First-principles data

- HfPo (P6$_3$/mmc): DFT-r2SCAN minimum optical phonon frequency ω$_{min}$ at the Γ point (imaginary modes negative) 73.22 cm-1
- PbSn3Te4 (Cmmm): HSE06 + spin-orbit coupling intrinsic S$_{cc}$(300 K) 34 μV K⁻¹, intrinsic S$_{cc}$(600 K) 41 μV K⁻¹, intrinsic S$_{cc}$(900 K) 60 μV K⁻¹
- magnesium zinc selenide (MgZn$_7$Se$_8$) (F$\bar{4}$3m), La$_{\mathrm{Mg}}$ defect, growth conditions giving the lowest defect formation energy: r2SCAN with HSE06 band edges ΔE$_f$(q = +1) with the Fermi energy at the VBM 0.40 eV, ΔE$_f$(q = 0) with the Fermi energy at the VBM 2.86 eV, ΔE$_f$(q = -1) with the Fermi energy at the VBM 5.96 eV
- silver magnesium manganese oxide (Ag$_2$MgMnO$_4$) (P2/m): DFT-r2SCAN heat of formation -1.63 eV per atom
- Fr$_2$PS$_5$ (P$\bar{1}$): r2SCAN+rVV10 heat of formation -0.88 eV per atom
- FePd3Al4 (P4/mmm): DFT-r2SCAN resistivity × MFP, worst axis 30.4 ×10⁻¹⁶ Ω m²
- intermetallic Mn$_5$CoPt$_2$ (I4/mmm): MGGAC DOS within ~0.4 eV of E$_F$ 0.642 states/eV per atom, spin polarization P close to the Fermi level -19.09 %, maximum spin magnetic moment on a single atom 3.608 μ_B
- intermetallic Sr$_2$ScPt$_4$Zn$_3$ (P$\bar{4}$m2), neutral Zn$_{\mathrm{Sc}}$ defect, simulation box of 40 atoms: DFT-r2SCAN average outward breathing displacement of the defect's nearest neighbours -0.042 Å, largest displacement magnitude among host-lattice atoms 0.073 Å
- calcium molybdenum oxide (CaMoO$_3$) (P$\bar{1}$): DFT-r2SCAN mean atomic volume 12.4 Å3/atom; vs observed: CaMoO3 (Pnma): volume 11.84 Å³/atom (diffraction)
- AlB2-type chromium diboride, (10$\bar{1}$0) surface, outermost layer half a plane of Cr, subsurface B: DFT-r2SCAN WF 4.58 eV; vs observed: CrB2 (P6/mmm): work function 3.36 eV
- rhombohedral RhF$_3$(10$\bar{1}$4) covered by SiO$_2$(100) [I$\bar{4}$2d]: r2SCAN+rVV10 shortest nearest-neighbor distance across the interface 1.63 Å
- iridium vanadium oxide (IrV$_3$O$_9$) (C2/c), H$_{\mathrm{i}}$ defect, growth conditions giving the lowest defect formation energy: r2SCAN with HSE06 band edges ΔE$_f$(q = +1) with the Fermi energy at the VBM -0.23 eV, ΔE$_f$(q = 0) with the Fermi energy at the VBM 0.59 eV
- Rh6Zn5B (Immm): DFT-r2SCAN Rh 4d projected DOS at the Fermi level (states/eV per Rh atom) 0.66, Zn 3d projected DOS at the Fermi level (states/eV per Zn atom) 0.021, B 2p projected DOS at the Fermi level (states/eV per B atom) 0.20
- YS on β-Ga2O3(100): DFT-r2SCAN interfacial energy -2.90 J m⁻²
- magnesium cadmium telluride (MgCdTe$_2$) (P$\bar{4}$m2), V$_{\mathrm{Mg}}$ defect: r2SCAN+rVV10 with HSE06 band edges (remark: further charges may be stable) zero-phonon energy for electron capture at a centre of charge -1 1.20 eV, d$_{FC}$ (electron capture, initial charge state -1) 0.39 eV, mean energy of the phonons coupled to electron capture by a center of charge -1 16 meV, Huang–Rhys factor (lower bound) for electron capture in the -1 charge state 24.0, classical barrier for nonradiative electron capture in the -1 charge state 0.42 eV, luminescence peak if a centre of charge -1 captures an electron radiatively 0.81 eV
- intermetallic CoPd$_3$Ni$_3$ (R3m), (11$\bar{2}$0) surface, 6.5 Å thick film: DFT-r2SCAN net magnetic moment μ 0.78 μB/atom
- RhCu2Au (P4/mmm): DFT-r2SCAN ε$_2$ at 0.5 eV excluding the intraband (Drude) term 72, ε$_2$ at 0.75 eV excluding the intraband (Drude) term 49, ε$_2$ at 1 eV excluding the intraband (Drude) term 41, ε$_2$ at 1.25 eV excluding the intraband (Drude) term 42, ε$_2$ at 1.5 eV excluding the intraband (Drude) term 33, ε$_2$ at 2 eV excluding the intraband (Drude) term 24
- MoCl5 (P-1): r2SCAN+U+rVV10 electron effective mass m$_e$* at 16° to [1$\bar{1}$0] 1.5 m_0, electron effective mass m$_e$* at 12° to [10$\bar{1}$] 4.2 m_0, electron effective mass m$_e$* at 26° to [111] 13 m_0
- Al$_2$NP (P3m1), (0001) biaxial strain, ε = -1%: DFT-r2SCAN (0001) out-of-plane strain 0.597 %
- lead tin telluride (Pb$_4$Sn$_3$Te$_7$) (R3m): DFT-HSE06 calculated lowest direct band-gap energy E$_{dir}$ 0.754 eV
- Ge$_2$TeS$_3$ (C2), uniaxial strain ε = +1% along [010]: DFT-HSE06 maximum first-shell Ge–neighbour separation r$_{max}$ 2.241 Å
- Cu7Si2 (P-3m1): DFT (LDA) DOS within ~0.2 eV of E$_F$ 0.238 states/eV per atom
- Hf$_2$ZrS$_4$Te$_2$ (P3m1), pressure: 4 GPa: rVV10 (remark: without LO-TO splitting) highest phonon wavenumber at q = 0 (without LO–TO splitting) 325 cm-1
- Sc$_4$CCl$_5$ (C2/m): DFT-r2SCAN heat of formation -1.97 eV per atom